DFT results

Formula; Space group; lab value; Theory; Result
YAuGe; P63mc; a = 4.406, c = 7.301 Å (single crystal, 295 K, single-crystal X-ray diffraction); vdW-DF3-opt2; "a-axis lattice constant 4.440 Å; unit-cell parameter c 7.278 Å"
SrTeO3 (strontium tellurite); P21/c; "a = 6.776, b = 7.219, c = 8.677 Å (293 K, powder X-ray diffraction, on the paper's own axes); SrTeO3 (phase not stated): density 4.82 g/cm³"; r2SCAN meta-GGA; "a-axis lattice constant 6.794 Å; unit-cell parameter b 7.241 Å; unit-cell parameter c 8.707 Å; density 5.090 g cm⁻³; average nearest-neighbor distance 2.001 Å; interaxial angle β in the conventional cell 126.7 °"
KZn4(BO3)3; P2/c; -; r2SCAN0; "a-axis lattice constant 6.867 Å; unit-cell parameter b 4.970 Å; unit-cell parameter c 12.516 Å; unit-cell angle β 92.98 °"
Zr4N3; R3m; -; r2SCAN meta-GGA; "a-axis lattice constant 3.237 Å; unit-cell parameter c 32.09 Å; density 6.963 g cm⁻³; average nearest-neighbor distance 2.273 Å; shortest Zr–neighbor distance in the first coordination shell 2.245 Å; maximum first-shell Zr–neighbour separation r_max 2.347 Å"